First-principles data

Within r²SCAN+rVV10, VBr₃ (vanadium(III) bromide) (space group R3̄) is found to have a volume of 27 Å³/atom.
Within DFT-r2SCAN, LiBeGe (space group P4/nmm) is found to have a resistivity at 300 K of a square wire 8 nm wide in r2SCAN of 26.2 μΩ cm.
Within r²SCAN+rVV10, CsCuThSe3 (space group Cmcm) is found to have a density of 6.11 g/cm³, an energy above competing phases of -73 meV/atom and a cohesive energy of 4.79 eV/atom.
Within DFT-HSE06, CsBiF6 (space group R-3) is found to have a theoretical band gap of 5.7 eV.
Within PET-OMat-S (machine-learned potential), ZrNbSi₄ (space group F222) is found to have a shear modulus (Hill average) of 110.6 GPa and a Young's modulus (Hill average) of 263.7 GPa.
Within DFT-r2SCAN, BaTiFeAs₂ (space group Cmme) is found to have a formation energy of -0.9 eV/atom.
Within DFT-HSE06, Cs₂CO₃ (cesium carbonate) (space group P2₁/c) is found to have a theoretical band gap of 5.1 eV.
BaTa2O3(AsO4)2 (space group R-3m) was studied in DFT-r2SCAN, where its volume equals 16 Å³/atom.
wurtzite SiGe (+1.2% equibiaxial strain in (0001)) was studied in DFT-HSE06, where its theoretical band gap equals 0.9 eV. Measurements on Si0.5Ge0.5 (alloy, amorphous) find an optical gap of 1.43 eV (film, hydrogenated a-Si,Ge:H, about 50 at.% Ge, magnetron sputtered, Tauc plot).
Mn₂Cu₃Sb (space group P4/nmm) was studied in the learned potential PET-OMATPES, at its own relaxed structure and not DFT's, where its volume in a learned potential, at its own relaxed structure equals 14.35 Å³ per atom, its formation energy in a learned potential, at its own relaxed structures equals -0.030 eV per atom and its energy above rivals in a learned potential, at its own relaxed structures equals 130 meV per atom.
A nanosheet of Mo₄Se₅S₃ (space group Cm) (layer count 1) was studied in SevenNet-0+D3(BJ) (machine-learned potential), where its cleavage energy equals 0.5 J/m2.
Within DFT-r2SCAN, YbMgC₃ (space group C2/m) is found to have a density of 5.73 g/cm³, an energy above competing phases of 30 meV/atom, a cohesive energy of 5.46 eV/atom and a states at Fermi level of 0.19 per eV per atom.
delafossite copper aluminum oxide (space group R3̄m) (-3% equibiaxial strain in (0001)) was studied in DFT-PBEsol, where its strain normal to the (0001) plane equals 0.957 %.
Within PBEsol on HSE06 bands with spin–orbit coupling, zinc-blende AlP (space group F-43m) is found to have an electron mobility at 300 K (mean over directions) of 517.2 cm²/(V s) and a hole mobility at 300 K (mean over directions) of 96.16 cm²/(V s). Experiment gives it an electron mobility of 80 cm²/(V s) (zincblende, 300 K, high purity).
Within a constant relaxation time in r²SCAN with spin-orbit coupling, NdZnAsO (space group P4/nmm) is found to have a Seebeck coefficient with 10²⁰ electrons per cm³ at 600 K from the bands alone of -118 μV/K and a Seebeck coefficient with 10²⁰ holes per cm³ at 600 K from the bands alone of 237 μV/K.
Within DFT-r2SCAN, Sc₅NiSi₂ (space group Cmcm) is found to have a density of 3.64 g/cm³, an energy above competing phases of 37 meV/atom, a cohesive energy of 4.89 eV/atom and a states at Fermi level of 0.49 per eV per atom.
A neutral vacancy on the H sublattice (site 2 of 2) in LaYH₆O₆ (space group P6̄) (cell size N_atoms = 28) was studied in DFT-r2SCAN, where its mean outward shift of the defect site's first shell of neighbours equals 0.121 Å and its largest shift of a host atom equals 0.124 Å.
AuPbBi (space group F4̄3m) was studied in linear response in PBEsol, where its electron-phonon coupling λ equals 0.48.
MgGeN₂ (magnesium germanium nitride) (space group R3̄m) ([0001] axis strained uniaxially by +1.6%) was studied in DFT-PBEsol, where its theoretical band gap equals 2.3 eV. Measurements on MgGeN2 (Pna21) find a band gap of 4.28 eV (film, optical transmittance).
zinc-blende cadmium selenide (space group F4̄3m) was studied in Stillinger-Weber (force field), where its volume equals 28 Å³/atom. As measured, CdSe (P63mc) has a volume of 28.05 Å³/atom (diffraction).
stannite-type Cu₂HgGeS₄ was studied in r²SCAN+rVV10, where its electron effective mass equals 0.11 m_e.
CuIr₃ (space group Pm3̄m) was studied in PW91, where its density of states within about 0.4 eV of the Fermi level equals 1.401 states/eV per atom, its highest zone-centre vibration of the computed cell equals 194.2 cm⁻¹ and its energy of mixing from Ir and Cu in the Fm-3m structure equals 216.7 meV/atom.
Ga₃P₂Sb (space group Imm2) was studied in DFT-PBEsol (remark: doubtful), where its electron effective mass equals 0.07 m_e.
Within r²SCAN+rVV10, CsICl2 (space group R-3m) is found to have a density of 4.01 g/cm³, an energy above competing phases of -52 meV/atom and a cohesive energy of 2.60 eV/atom. Experimentally, it has a density of 3.86 g/cm³.